We ran PBEsol on Ba2SrS3 (P-3m1) and found that its lowest optical phonon frequency at Γ (imaginary shown as negative) is 67.41 1/cm, its orientation-averaged linear thermal expansion coefficient α_L(300 K) is 12.98 ppm/K, its linear thermal expansion coefficient perpendicular to the c axis at 300 K is 13.07 ppm/K, its α_c at 300 K is 12.79 ppm/K, its Grüneisen parameter at 300 K is 1.427 and its C_P(T = 300 K) is 145.92 J/(mol K).
We ran PET-OMAD-S (machine-learned potential) on ZrPtIn (F-43m) and found that its lowest optical phonon frequency at Γ (imaginary shown as negative) is 141.3 1/cm, its orientation-averaged linear thermal expansion coefficient α_L(300 K) is 10.14 ppm/K, its Grüneisen parameter at 300 K is 2.039, its C_P(T = 300 K) is 73.80 J/(mol K) and its entropy at 298.15 K is 120.75 J/(mol K).
When Cd2AgGaTe4 (I-42m, No. 121) is calculated with PET-OMAD-S (machine-learned potential), the lowest optical phonon frequency at Γ (imaginary shown as negative) is 36.76 1/cm, the orientation-averaged linear thermal expansion coefficient α_L(300 K) is 4.091 ppm/K, the Grüneisen parameter at 300 K is 0.427, the C_P(T = 300 K) is 194.24 J/(mol K) and the entropy at 298.15 K is 365.68 J/(mol K).
We ran PBEsol on α-CdSO4 (Pmn21, No. 31) (at 2 GPa) and found that its lowest optical phonon frequency at Γ (imaginary shown as negative) is 61.19 1/cm, its orientation-averaged linear thermal expansion coefficient α_L(300 K) is 10.56 ppm/K, its Grüneisen parameter at 300 K is 1.011, its C_P(T = 300 K) is 102.12 J/(mol K) and its entropy at 298.15 K is 124.38 J/(mol K). In experiments on CdSO4 (Pmn21) at ambient pressure, the heat capacity is 99.6 J/(mol K) (298.15 K, calorimetry). In experiments on CdSO4 (orthorhombic, Pmn21) at ambient pressure, the standard entropy is 123 J/(mol K) (298 K).
We ran r²SCAN on Lu3Al (Pm-3m, No. 221) and found that its lowest optical phonon frequency at Γ (imaginary shown as negative) is 80.24 1/cm, its orientation-averaged linear thermal expansion coefficient α_L(300 K) is 12.70 ppm/K, its Grüneisen parameter at 300 K is 1.337, its C_P(T = 300 K) is 100.76 J/(mol K) and its entropy at 298.15 K is 176.72 J/(mol K).
We ran r²SCAN on Al2S2Te (I41md, No. 109) and found that its lowest optical phonon frequency at Γ (imaginary shown as negative) is 59.65 1/cm, its orientation-averaged linear thermal expansion coefficient α_L(300 K) is 7.978 ppm/K, its Grüneisen parameter at 300 K is 0.541, its C_P(T = 300 K) is 108.20 J/(mol K) and its entropy at 298.15 K is 140.35 J/(mol K).
When ZrNbCN (P4/mmm, No. 123) is calculated with r²SCAN, the lowest optical phonon frequency at Γ (imaginary shown as negative) is 196.0 1/cm, the orientation-averaged linear thermal expansion coefficient α_L(300 K) is 6.412 ppm/K, the linear thermal expansion coefficient perpendicular to the c axis at 300 K is 6.098 ppm/K, the α_c at 300 K is 7.040 ppm/K, the Grüneisen parameter at 300 K is 1.950 and the C_P(T = 300 K) is 79.00 J/(mol K).
When BaMoO4 (P21/m) is calculated with PBEsol, the lowest optical phonon frequency at Γ (imaginary shown as negative) is 46.98 1/cm, the direction-averaged optical dielectric constant is 3.575, the orientation-averaged linear thermal expansion coefficient α_L(300 K) is 19.09 ppm/K, the Grüneisen parameter at 300 K is 1.043, the C_P(T = 300 K) is 118.92 J/(mol K) and the entropy at 298.15 K is 160.14 J/(mol K). In the lab, BaMoO4 (I41/a) shows a linear thermal expansion coefficient of 8.53 10⁻⁶/K (powder, 298 to 1273 K, high-temperature X-ray diffraction), a heat capacity of 114.7 J/(mol K) (298 K) and a standard entropy of 35.4 cal/(mol K) (298 K).
We ran PET-OMAD-S (machine-learned potential) on Ga3BN2P2 (P-4m2, No. 115) and found that its lowest optical phonon frequency at Γ (imaginary shown as negative) is 117.7 1/cm, its orientation-averaged linear thermal expansion coefficient α_L(300 K) is 4.536 ppm/K, its Grüneisen parameter at 300 K is 0.811, its C_P(T = 300 K) is 150.40 J/(mol K) and its entropy at 298.15 K is 144.80 J/(mol K).
When CaAgSb (P63mc, No. 186) is calculated with PET-OMAD-S (machine-learned potential), the lowest optical phonon frequency at Γ (imaginary shown as negative) is 71.10 1/cm, the orientation-averaged linear thermal expansion coefficient α_L(300 K) is 19.63 ppm/K, the linear thermal expansion coefficient perpendicular to the c axis at 300 K is 11.68 ppm/K, the α_c at 300 K is 35.51 ppm/K, the Grüneisen parameter at 300 K is 1.926 and the C_P(T = 300 K) is 74.91 J/(mol K).
When Ti2MoAl (Fm-3m, No. 225) is calculated with PET-OMAD-S (machine-learned potential), the lowest optical phonon frequency at Γ (imaginary shown as negative) is 177.1 1/cm, the orientation-averaged linear thermal expansion coefficient α_L(300 K) is 8.088 ppm/K, the Grüneisen parameter at 300 K is 1.488, the C_P(T = 300 K) is 90.92 J/(mol K) and the entropy at 298.15 K is 105.48 J/(mol K).
We ran PBEsol on CaPd2As2 (I4/mmm, No. 139) and found that its lowest optical phonon frequency at Γ (imaginary shown as negative) is 43.34 1/cm, its orientation-averaged linear thermal expansion coefficient α_L(300 K) is 16.43 ppm/K, its Grüneisen parameter at 300 K is 2.273, its C_P(T = 300 K) is 125.20 J/(mol K) and its entropy at 298.15 K is 202.95 J/(mol K). Experimentally, CaPd2As2 (I4/mmm) has a heat capacity of 123 J/(mol K) (300 K, relaxation calorimetry).
We ran PET-OMAD-S (machine-learned potential) on ScZr2Al (P4/mmm, No. 123) and found that its lowest optical phonon frequency at Γ (imaginary shown as negative) is 109.2 1/cm, its orientation-averaged linear thermal expansion coefficient α_L(300 K) is 5.540 ppm/K, its Grüneisen parameter at 300 K is 0.724, its C_P(T = 300 K) is 94.32 J/(mol K) and its entropy at 298.15 K is 133.40 J/(mol K).
We ran PBEsol on CdSb2 (Pna21, No. 33) and found that its lowest optical phonon frequency at Γ (imaginary shown as negative) is 30.12 1/cm, its orientation-averaged linear thermal expansion coefficient α_L(300 K) is 5.685 ppm/K, its Grüneisen parameter at 300 K is 0.572, its C_P(T = 300 K) is 72.90 J/(mol K) and its entropy at 298.15 K is 136.86 J/(mol K).
We ran r²SCAN on MoSi (P4/nmm, No. 129) and found that its lowest optical phonon frequency at Γ (imaginary shown as negative) is 224.4 1/cm, its orientation-averaged linear thermal expansion coefficient α_L(300 K) is 6.168 ppm/K, its linear thermal expansion coefficient perpendicular to the c axis at 300 K is 6.319 ppm/K, its α_c at 300 K is 5.867 ppm/K, its Grüneisen parameter at 300 K is 1.646 and its C_P(T = 300 K) is 44.20 J/(mol K).
We ran PBEsol on CaCu4In (F-43m, No. 216) and found that its lowest optical phonon frequency at Γ (imaginary shown as negative) is 105.6 1/cm, its orientation-averaged linear thermal expansion coefficient α_L(300 K) is 17.10 ppm/K, its Grüneisen parameter at 300 K is 1.929, its C_P(T = 300 K) is 148.92 J/(mol K) and its entropy at 298.15 K is 215.64 J/(mol K).